First-principles data

According to vdW-DF-cx, 2H-SiGe (under biaxial strain of +1.2% in the (0001) plane) has a lowest optical phonon at the zone centre (negative if imaginary) of 62.86 cm⁻¹.

According to PBEsol, Ru2Si in P-62m (on the lattice of Pd2Si) has a calculated band gap of 0.00 eV.

At the PBEsol level, tetragonal HfZr₂TiN₄ in I4̄m2, tetragonal shows a lowest optical phonon at the zone centre (negative if imaginary) of 150.9 cm⁻¹, a resistivity from phonons at 300 K (in the basal plane) of 18.47 μΩ cm, a resistivity from phonons at 300 K (along c) of 19.04 μΩ cm, an electron-phonon coupling constant λ of 0.836 and an electrons' mean free path at 300 K of 3.911 nm.

According to PBEsol, rutile zinc fluoride (remark: doubtful) has a volume of 11.7 Å³ per atom. As measured, ZnF2 (P42/mnm) has a volume of 11.55 Å³/atom (diffraction).

At the r2SCAN+rVV10 level, rhombohedral Sr₂Bi₂Sn₃I₁₀ in R3̄m, rhombohedral shows a net magnetic moment of 0.00 μB per atom.

At the r2SCAN+U level, triclinic FeMoO₃ in P1̄, triclinic shows a lesser of the donor's d share of the valence edge and the acceptor's d share of the conduction edge of 65 %.

According to r²SCAN, rhombohedral barium arsenate (Ba₃(AsO₄)₂) in R3̄m, rhombohedral has a static dielectric constant of 18.6.

According to VASP (LDA), the Si knock-out event in GaAs at −1% lattice strain has a displacement threshold of 8.48 eV, an energy of the Frenkel pair of 4.74 eV, a barrier against return of 0.786 eV and a pair's relaxation volume of -2.15 Å³.